The electron affinity of Nb is 89 kJ/mol.

Tables give the electron affinity of Mo as 72 kJ/mol.

The measured electron affinity of Ru is 101 kJ/mol.

Rh has an electron affinity of 110 kJ/mol.